DFT results

TiWGe4 [No. 123] / r2SCAN / average volume per atom: 15.4 Å3/atom
stishovite (SiO2) [No. 136], pressurized to 2.5 GPa / TASK / calculated band gap: 7.91 eV [expt.: SiO2 (P42/mnm) at ambient pressure: optical gap = 8.75 eV (single crystal, 290 K, optical absorption threshold)]
TlLaSe2 [No. 194] / HSE06 with spin-orbit coupling / HSE06 band gap including spin-orbit coupling: 2.12 eV / HSE06 spin splitting at the valence band maximum: 0.000 meV / HSE06 Rashba coefficient α_R at the VBM: 0.00 eV Å / CB-edge spin splitting Δ_c from HSE06: 0.000 meV / α_R (CBM, HSE06): 0.00 eV Å / HSE06 VBM valley splitting: 0.000 meV
Rh2NbSn [No. 139] / r2SCAN / ω_p,min over all directions: 3.37 eV / maximum directional plasma frequency ω_p,max: 3.82 eV / square root of the Fermi-surface average of v_F²: 3.87 10⁵ m/s / ρλ figure of merit: 16.1 10⁻¹⁶ Ω m² / minimum ρλ over the transport axes: 14.6 10⁻¹⁶ Ω m² / resistivity–mean free path product along the least favorable axis: 19.9 10⁻¹⁶ Ω m²
SnTi3Se8 [No. 81] / PBEsol / orientationally averaged effective hole mass (harmonic average): 1.230 m₀
Cs4Fe3RuO8 [P-4] / r2SCAN / mass per unit volume: 5.09 g/cc / decomposition energy ΔE_d (compound minus competing phases): 95 meV/atom / cohesive energy of the solid: 4.43 eV per atom
MgPt4Hg2Zn [P4/mmm] / r2SCAN / mass per unit volume: 16.34 g/cc / cohesive energy of the solid: 3.76 eV per atom / D(E_F): 0.253 per eV per atom
Hf3Pb2C2 [No. 166] / r2SCAN / mass per unit volume: 12.15 g/cc / cohesive energy of the solid: 6.39 eV per atom / D(E_F): 0.65 per eV per atom